First-principles data

- EuOBr (P4/nmm): r²SCAN+rVV10 barrier to sliding 9.01 meV/Å², barrier to sliding, at the harder gap if there are two 9.01 meV/Å²
- Li3TlTh2Te6 (C2/m): r²SCAN+rVV10 nearest neighbours (Li–Te) 2.95 Å, nearest neighbours (Th–Te) 2.98 Å, nearest neighbours (Tl–Te) 3.35 Å
- glassy LaAlO3, Zn on the Al site (Zn_Al), mean over sites: DFT-HSE06 (remark: this method missed its lab check; a learned potential made the glass) vertical level above valence band (charge 0 to -1) 2.59 eV, vertical level below conduction band (charge 0 to -1) 2.70 eV
- CrTa3S6 (0001) (P6322): DFT-r2SCAN (remark: on (0001), N next to Cr, H to S) barrier to splitting adsorbed NH3 in r2SCAN 1.46 eV, barrier to splitting gaseous NH3 in r2SCAN 0.04 eV, energy of NH3's fragments side by side in r2SCAN -0.11 eV, transition-state energy for splitting NH3 in r2SCAN 0.042 eV
- Zr2Ti3Ni2 (C2/m): DFT-r2SCAN mean Bader basin volume (Zr) 17.5 Å³, mean Bader basin volume (Ti) 14.1 Å³, mean Bader basin volume (Ni) 20.9 Å³
- C15 HoPt2: vdW-DF2 lattice constant a 7.892 Å; vs lab value: a = 7.591 Å (powder X-ray diffraction)
- Sr4Te3Se (P2/c): r²SCAN+rVV10 shear modulus 24.8 GPa, Young's modulus 61.3 GPa, Poisson ratio 0.24, density 4.77 g/cm³, hydrostatic bulk modulus 38.7 GPa, universal anisotropy index 0.88
- MgSiN2 (Pmc21): DFT-HSE06 calculated least direct gap 4.75 eV; vs lab value: MgSiN2 (Pna21): smallest direct gap 6.35 eV (film, optical transmittance)
- Ge (110) covered by YPt3: r²SCAN with HSE06 band edges (remark: this method failed its lab check) electron barrier 0.56 eV, hole barrier 0.10 eV
- FeP3O11 (10-1) (C2/c), outermost layer O, subsurface O: r²SCAN+U calculated gap at face 1.96 eV
- HgCdZn (I4mm): DFT-r2SCAN density 10.24 g/cm³, energy above competing phases 79 meV/atom, cohesive energy 0.92 eV/atom, states at Fermi level 0.28 per eV per atom
- RuSi2 (Cmce), temperature: 300, mass of: Ru, mass: 90.0: Boltzmann equation in r²SCAN, with Ru's mass set to 90 mean lattice thermal conductivity at 300 K by the Boltzmann equation in r2SCAN, with one element's mass changed 21.01 W/(m K), lattice thermal conductivity in its best direction at 300 K by the Boltzmann equation in r2SCAN, with one element's mass changed 22.26 W/(m K), lattice thermal conductivity in its worst direction at 300 K by the Boltzmann equation in r2SCAN, with one element's mass changed 20.06 W/(m K), ratio of the best direction's lattice thermal conductivity to the worst's at 300 K by the Boltzmann equation in r2SCAN, with one element's mass changed 1.11, mean lattice thermal conductivity with one isotope of each element at 300 K by the Boltzmann equation in r2SCAN, with one element's mass changed 22.20 W/(m K), mean width of the phonons, as a share of their frequency, at 300 K by the Boltzmann equation in r2SCAN, with one element's mass changed 0.36 %
- BiMnCrO6 (P42nm): r²SCAN+U hole mass (in the ab plane) 2.4 m_e
- Mg2ScNb3N6 (C2/m): DFT-r2SCAN plasma frequency 4.41 eV, rms Fermi velocity 4.71 ×10⁵ m/s, resistivity times mean free path 12.6 ×10⁻¹⁶ Ω m², lowest plasma frequency 2.98 eV, highest plasma frequency 5.35 eV, resistivity times mean free path along best axis 8.98 ×10⁻¹⁶ Ω m²
- NbBi6O12 (R-3): SevenNet-l3i5 (machine-learned potential) elastic constant C44 30.28 GPa, Poisson's ratio (Hill average) 0.329, longitudinal speed of sound in a polycrystal 3.883 km/s, transverse speed of sound in a polycrystal 1.961 km/s, elastic Debye temperature 262.1 K
- Cu3Sn (P63/mmc), isolated Si solute atom: DFT-r2SCAN (remark: it replaces Sn; with a chemical potential of 0.0 eV for the replaced atom) heat of solution from its element -0.03 eV
- Ca2Ge3O8 (C2/m), Ge vacancy (V_Ge), site 4h at 0 0.26 0.5, in the growth that favours it most: r²SCAN with HSE06 band edges formation energy with Fermi level at valence band top (charge +2) 4.11 eV, formation energy with Fermi level at valence band top (charge +1) 4.64 eV, formation energy with Fermi level at valence band top (charge 0) 6.15 eV, formation energy with Fermi level at valence band top (charge -1) 8.03 eV, formation energy with Fermi level at valence band top (charge -3) 12.72 eV, formation energy with Fermi level at valence band top (charge -4) 16.09 eV
- Y2FeAlO6 (P21/c): DFT-HSE06 calculated least direct gap 3.83 eV
- CoC4O4·4H2O (C2/c): r²SCAN+U+rVV10 gap slope with pressure -132 meV/GPa, calculated gap slope with log volume 3.15 eV, calculated least direct gap slope with log volume 3.15 eV, log moment slope with log volume -0.01, hydrostatic bulk modulus 23.8 GPa
- Nb2Co8NiGa (P3m1): DFT-PBEsol calculated band gap 0.00 eV
- Pt2Ni2GeSi (P4mm): PBEsol+SOC density of states within about 0.2 eV of the Fermi level 0.132 states/eV per atom
- EuHg (110) (Pm-3m), outermost layer EuHg, subsurface EuHg: DFT-r2SCAN surface energy 0.69 J/m²
- C12H11NO3 (Pc): r²SCAN+rVV10 distance to the next valence band 0.00 eV
- BiPd2Se3 (P-3m1): DFT-r2SCAN mean Bader charge (Bi) 0.81 e, mean Bader charge (Pd) 0.10 e, mean Bader charge (Se) -0.33 e
- AlGa3Te4 (Pm-3m): DFT-r2SCAN density 6.192 g/cm³, mean distance to the nearest neighbour 2.925 Å, lattice constant a 5.850 Å, mean distance from Ga to its 6 nearest neighbours 2.925 Å, mean distance from Al to its 6 nearest neighbours 2.925 Å
- Y3AlO (Cmcm): DFT-r2SCAN electrons per atom (filled shells, Y 4d) 1.9, band centre from the Fermi level (filled shells, Y 4d) -1.82 eV, electrons per atom (filled shells, Al 3p) 2.4, band centre from the Fermi level (filled shells, Al 3p) -1.63 eV, electrons per atom (filled shells, O 2p) 4.9, band centre from the Fermi level (filled shells, O 2p) -5.81 eV
- TeSe (P1): DFT-r2SCAN rms displacement along one axis (Se, 0 K) 5.0 pm, rms displacement along one axis (Se, 300 K) 13.7 pm, rms displacement along one axis (Te, 0 K) 4.4 pm, rms displacement along one axis (Te, 300 K) 12.9 pm
- MgAg2Sb (I4/mmm): DFT-r2SCAN states at the Fermi level per eV per atom of its element (Ag 4d) 0.033, states at the Fermi level per eV per atom of its element (Sb 5s) 0.044, states at the Fermi level per eV per atom of its element (Sb 5p) 0.34
- BaPb2V6O18 (C2), +1.5% shear strain between [001] and [010]: DFT-r2SCAN (remark: without LO-TO splitting) highest zone-center phonon 984 cm⁻¹
- C5H5Cs (Pnma): r²SCAN+rVV10 nearest neighbours (C–H) 1.08 Å, nearest neighbours (Cs–C) 3.29 Å
- ZrTi2C2 (R-3m): DFT-r2SCAN volume 13.4 Å³ per atom
- Bi2S3 (R-3m): r²SCAN + spin-orbit coupling (remark: The undoped crystal's own electrons and holes change the coefficient by 10 μV/K or more up to 10¹⁹ per cm³ at 600 K and up to 10²⁰ at 900 K, and the second set's often at heavier doping and lower temperature too. Those values, of which some even have their sign reversed, hang on the gap, and on giving electrons and holes the same relaxation time. r2SCAN usually makes a gap too narrow. HSE06 gives these bands a gap of 0.61 eV) undoped carriers of each sign (300 K) 4e+15 per cm³, undoped carriers of each sign (600 K) 7.6e+17 per cm³, undoped carriers of each sign (900 K) 6.7e+18 per cm³